Zr2Cd [I4/mmm]
functional: r²SCAN
unscreened plasma energy ħω_pl: 4.2 eV
root-mean-square Fermi velocity: 0.41 ×10⁶ m/s
logarithmic average phonon frequency ω_log: 13 meV
root-mean-square phonon energy ħω_2 weighted by electron–phonon coupling: 16 meV
EPC constant λ × second moment of the phonon energy ⟨ω²⟩: 170 meV²
median phonon energy weighted by α²F(ω)/ω: 15 meV

Pd5Al [Pnma]
functional: GGA-PBEsol
unscreened plasma energy ħω_pl: 4.5 eV
root-mean-square Fermi velocity: 0.43 ×10⁶ m/s
density of states at the Fermi level for both spins: 0.61 per eV per atom
λ_e-ph: 0.18
electron–phonon transport coupling constant λ_tr: 0.18
median phonon energy weighted by α_tr²F(ω)/ω: 15 meV

YAgSn [P63mc]
functional: PBEsol + SOC
Drude plasma frequency in the a direction: 2.3 eV
ħω_p,c: 1.4 eV

Cr₄GaZnS₈ [F4̄3m]
functional: GGA-PBEsol
minority-spin plasma energy: 1.9 eV
Fermi-level DOS of minority-spin electrons: 0.19 per eV per atom
spin-resolved e-ph coupling parameter λ (minority spin): 0.23
electron–phonon transport coupling constant λ_tr for minority-spin carriers: 0.26

kagome Sn₆V₆Lu
functional: PBEsol + SOC
Drude plasma frequency in the a direction: 1.9 eV
ħω_p,c: 1.4 eV

C15 Mo₂Zr
functional: r²SCAN
unscreened plasma energy ħω_pl: 5.1 eV
root-mean-square Fermi velocity: 0.60 ×10⁶ m/s
density of states at the Fermi level for both spins: 0.50 per eV per atom
λ_e-ph: 0.29
electron–phonon transport coupling constant λ_tr: 0.30
median phonon energy weighted by α_tr²F(ω)/ω: 21 meV

Al₃Ni₂Y [P6/mmm]
functional: r²SCAN
unscreened plasma energy ħω_pl: 4.0 eV
root-mean-square Fermi velocity: 0.50 ×10⁶ m/s
logarithmic average phonon frequency ω_log: 22 meV
root-mean-square phonon energy ħω_2 weighted by electron–phonon coupling: 26 meV
EPC constant λ × second moment of the phonon energy ⟨ω²⟩: 160 meV²
median phonon energy weighted by α²F(ω)/ω: 21 meV

PtSrSi₃ [I4mm]
functional: PBEsol + SOC
unscreened plasma energy ħω_pl: 4.5 eV
root-mean-square Fermi velocity: 0.68 ×10⁶ m/s
density of states at the Fermi level for both spins: 0.30 per eV per atom
λ_e-ph: 0.42
electron–phonon transport coupling constant λ_tr: 0.41
median phonon energy weighted by α_tr²F(ω)/ω: 24 meV

Mo8P5 [Pm]
functional: r²SCAN
unscreened plasma energy ħω_pl: 2.9 eV
root-mean-square Fermi velocity: 0.29 ×10⁶ m/s
logarithmic average phonon frequency ω_log: 18 meV
root-mean-square phonon energy ħω_2 weighted by electron–phonon coupling: 24 meV
EPC constant λ × second moment of the phonon energy ⟨ω²⟩: 350 meV²
median phonon energy weighted by α²F(ω)/ω: 18 meV

RhLaGe₃ [I4mm]
functional: r²SCAN
unscreened plasma energy ħω_pl: 4.0 eV
root-mean-square Fermi velocity: 0.62 ×10⁶ m/s
density of states at the Fermi level for both spins: 0.33 per eV per atom
λ_e-ph: 0.37
electron–phonon transport coupling constant λ_tr: 0.36
median phonon energy weighted by α_tr²F(ω)/ω: 14 meV
measured: electron–phonon coupling constant 0.34 (body-centred tetragonal, non-centrosymmetric, single crystal, by McMillan's formula, specific heat with McMillan inversion)

rocksalt thorium monoarsenide
functional: PBEsol + SOC
unscreened plasma energy ħω_pl: 5.3 eV
root-mean-square Fermi velocity: 0.63 ×10⁶ m/s
logarithmic average phonon frequency ω_log: 13 meV
root-mean-square phonon energy ħω_2 weighted by electron–phonon coupling: 15 meV
EPC constant λ × second moment of the phonon energy ⟨ω²⟩: 73 meV²
median phonon energy weighted by α²F(ω)/ω: 12 meV

antiperovskite Mn3NiN [Pm-3m]
functional: GGA-PBEsol
plasma energy ħω_p per spin: 1.5 eV
single-spin density of states at the Fermi energy: 0.68 per eV per atom
electron-phonon coupling strength for carriers of either spin: 0.76
transport electron-phonon coupling constant for each spin channel: 0.91

B33 NiHf
functional: PBEsol + SOC
unscreened plasma energy ħω_pl: 3.8 eV
root-mean-square Fermi velocity: 0.38 ×10⁶ m/s
density of states at the Fermi level for both spins: 0.58 per eV per atom
λ_e-ph: 0.38
electron–phonon transport coupling constant λ_tr: 0.37
median phonon energy weighted by α_tr²F(ω)/ω: 12 meV

BiHf₄AsP₂ [P6̄m2]
functional: r²SCAN
Drude plasma frequency in the a direction: 2.7 eV
ħω_p,c: 1.9 eV

AlMo₆Ge [Pm3̄]
functional: r²SCAN
unscreened plasma energy ħω_pl: 5.1 eV
root-mean-square Fermi velocity: 0.53 ×10⁶ m/s
logarithmic average phonon frequency ω_log: 23 meV
root-mean-square phonon energy ħω_2 weighted by electron–phonon coupling: 25 meV
EPC constant λ × second moment of the phonon energy ⟨ω²⟩: 300 meV²
median phonon energy weighted by α²F(ω)/ω: 23 meV

PdNdP [P6₃/mmc]
functional: r²SCAN
Drude plasma frequency in the a direction: 3.2 eV
ħω_p,c: 1.6 eV

C15 YIr2 [Fd-3m]
functional: PBEsol + SOC
unscreened plasma energy ħω_pl: 2.0 eV
root-mean-square Fermi velocity: 0.16 ×10⁶ m/s
density of states at the Fermi level for both spins: 1.05 per eV per atom
λ_e-ph: 0.70
electron–phonon transport coupling constant λ_tr: 0.82
median phonon energy weighted by α_tr²F(ω)/ω: 12 meV

lutetium nickel borocarbide (LuNi₂B₂C) [I4/mmm]
functional: r²SCAN
unscreened plasma energy ħω_pl: 4.8 eV
root-mean-square Fermi velocity: 0.40 ×10⁶ m/s
logarithmic average phonon frequency ω_log: 23 meV
root-mean-square phonon energy ħω_2 weighted by electron–phonon coupling: 38 meV
EPC constant λ × second moment of the phonon energy ⟨ω²⟩: 1600 meV²
median phonon energy weighted by α²F(ω)/ω: 19 meV
measured: plasma energy 4 eV (single crystal)